DFT results

* Pmmn Cu3Ge(001) on P4/nmm ThOS(001): r2SCAN+rVV10 shortest interatomic distance across the interface 2.25 Å, interfacial dipole -0.17 eV
* rhombohedral Co3Y (R-3m, rhombohedral), ε_[0001] = +1.6%, uniaxial: vdW-DF-cx total magnetic moment per atom 0.81 μ_B/atom [experiment: Co3Y (R-3m): net moment 0.45 μB/atom (by vibrating-sample magnetometry, on a powder)]
* monoclinic F7Rb3Y (Cm, monoclinic): r²SCAN hole effective mass along the b axis 6.8 m₀
* TiW5Cr6 (Immm): r²SCAN DOS at the Fermi level (SOC included) 0.46 per eV per atom, spin-orbit-corrected cohesive energy E_coh 5.18 eV/atom
* tetragonal ErPt2Si2 (P4/nmm, tetragonal): r²SCAN wavelength of the dip in R(λ) 450 nm, reflectance at the dip minimum 36 %
* monoclinic La8NiRh2Ru (P2/m, monoclinic): r²SCAN intraband plasma frequency 2.51 eV, Fermi velocity v_F (rms) 2.95 ×10⁵ m/s, product of resistivity and mean free path 24.7 ×10⁻¹⁶ Ω m², minimum unscreened plasma frequency 2.47 eV, maximum plasma frequency 2.56 eV, product of resistivity and electron mean free path along the most favourable axis 23.6 ×10⁻¹⁶ Ω m²
* F-43m ZnTe(110) on I-42d CdSnAs2(110): r2SCAN+rVV10 with dielectric-dependent hybrid r2SCAN band edges (remark: not checked against measurements) valence band offset E_v(ZnTe) − E_v(CdSnAs2) -0.31 eV, conduction band offset E_c(ZnTe) − E_c(CdSnAs2) 1.80 eV
* tetragonal CuO6Ru2 (P42/mnm, tetragonal), neutral Cu antisite on the Ru site (Cu_Ru), 36 atoms per supercell, pure elements as reference: HSE06 (remark: doubtful: it includes the strain energy of another functional's geometry) formation energy E_f 3.52 eV